Computed values

SrAs (10-10) (P-62m) with a TiN (100) (Fm-3m) overlayer by r2SCAN+rVV10 with HSE06 band edges (remark: this method failed a lab check: a barrier's change between two metals on one substrate) => electron barrier -0.0859 eV, hole barrier 0.657 eV
monoclinic AgO by r²SCAN => mean Bader basin volume (Ag) 16.0 Å³, mean Bader basin volume (O) 11.1 Å³
InCuAg4 (P4/mmm, no. 123) by MACE-MPA-0 (machine-learned potential) => elastic constant C44 23.41 GPa, Poisson's ratio (Hill average) 0.399, longitudinal speed of sound in a polycrystal 3.155 km/s, transverse speed of sound in a polycrystal 1.294 km/s, elastic Debye temperature 166.5 K
hexagonal TiBaO3 (P6_3/mmc, no. 194), V(Ti) defect, site 4f at 1/3 2/3 0.65 by HSE06 (remark: further charges may be stable; The perfect crystal gains by a distortion that a defect or a carrier set off in another calculation, so it is probably unstable at 0 K, and these numbers are for the undistorted form) => transition level above valence band (+2/+1) 0.49 eV, transition level below conduction band (+2/+1) 2.82 eV, transition level above valence band (+1/0) 0.63 eV, transition level below conduction band (+1/0) 2.69 eV, transition level above valence band (0/-4) 1.08 eV, transition level below conduction band (0/-4) 2.24 eV
In2Ir2B (Immm, no. 71), at 3 GPa by MACE-MPA-0 (machine-learned potential) => lowest optical phonon at the zone centre (negative if imaginary) 80.90 cm⁻¹
GaIr3Ti2 (P4/mmm, no. 123) by r2SCAN+SOC => calculated band gap 0.00 eV
Fr3LuP2O8 (P-3m1, no. 164), H(i) defect by HSE06 => transition level above valence band (+1/-1) 4.37 eV, transition level below conduction band (+1/-1) 1.71 eV
Cu2GeO5 (P1, no. 1) by r²SCAN => largest atomic moment 0.69 μB, magnetisation 0.00 T, size of the spin polarisation at Fermi level 0.00 %, lead of parallel spins over the best other order -41 meV per magnetic atom
ordered La2In0.5Al0.5 (C2/m, no. 12) by r²SCAN => elastic constant (C44) 28.0 GPa, elastic constant (C55) 22.2 GPa, elastic constant (C66) 25.6 GPa, elastic constant (C15) -11.6 GPa, elastic constant (C25) -5.2 GPa, elastic constant (C35) 3.1 GPa
Sr2SiSe4 (Ama2) by r2SCAN+rVV10 => electrons per atom (filled shells, Si 3p) 2.3, electrons per atom (filled shells, Se 4p) 5.0, band centre from the valence band top (filled shells, Se 4p) -1.69 eV
ZnNi2FeN (P4/mmm, no. 123) by r²SCAN => unscreened plasma energy of free electrons 3.13 eV, least unscreened plasma energy over polarisations 2.71 eV, lowest plasmon 13.62 eV, sunlight absorbed by an opaque piece 51 %, daylight through a 10 nm film 37 %, width of hyperbolic range 0.00 eV
wolframite-type WNiO4 by r2SCAN+U => spin moment of Ni 1.71 μB [expt.: ordered moment 2.25 μB (for Ni, by neutron diffraction, on a single crystal)]
CoPt (001) (P4/mmm)/HoMg (100) (Pm-3m) junction by r2SCAN+rVV10 => work of separation 4.58 J/m², shortest distance across 2.82 Å, contact potential 2.22 eV
AuCrZr2 (Fm-3m, no. 225) by HSE06 (remark: doubtful: a missing or small moment may come from starting with too little spin, or none) => elastic constant C44 40.27 GPa
C6H4ClCu2N5 (Cc, no. 9) by r2SCAN+rVV10 => field gradient Vzz (Cl) -4.32 ×10²¹ V/m², field gradient's asymmetry (Cl) 0.79, quadrupole coupling size (Cl) 8.53 MHz, highest NQR line (Cl) 4.69 MHz
Ti2AcCsO6 (Pm-3m, no. 221) by r2SCAN+rVV10 => calculated band gap 2.21 eV
MnSrNa2P2O8 (P-3m1, no. 164), on the lattice of Na2BaMnP2O8 by HSE06 => largest spin moment on one atom 4.623 μB
amorphous Y-Zr-Hf-Ta-O (cation ratio Y:Zr:Hf:Ta = 65:19:10:6) by r2SCAN+rVV10 (remark: a learned potential made the glass; this method failed its lab check; its conductivities tend to be low) => Allen-Feldman thermal conductivity (100 K) 0.478 W/(m K), Allen-Feldman thermal conductivity (150 K) 0.656 W/(m K), Allen-Feldman thermal conductivity (200 K) 0.777 W/(m K), Allen-Feldman thermal conductivity (250 K) 0.859 W/(m K), Allen-Feldman thermal conductivity (400 K) 0.982 W/(m K), Allen-Feldman thermal conductivity (500 K) 1.02 W/(m K)
GaAgMg6Ba2 (R-3m, no. 166) by r²SCAN => quadrupole coupling size (Ga) 1.39 MHz, highest NQR line (Ga) 0.693 MHz
Hg2Mg4Te3S3 (P1, no. 1) by PBEsol => lowest optical phonon at the zone centre (negative if imaginary) 27.29 cm⁻¹
Ca2NiAsN (P4/mmm) by HSE06 => calculated band gap 0.00 eV
Na2Ag3F8 (P-1) by r²SCAN => largest spin moment within a sphere 0.56 μB
CaScPd2As2 (P63/mmc) by r²SCAN => interband ε2 (3 eV) 11, interband ε2 (5 eV) 7.3
Gd5C2Cl9 (P2_1/c, no. 14) by r2SCAN+rVV10 => energy above hull 6 meV/atom, cohesive energy 5.24 eV/atom, density 4.61 g/cm³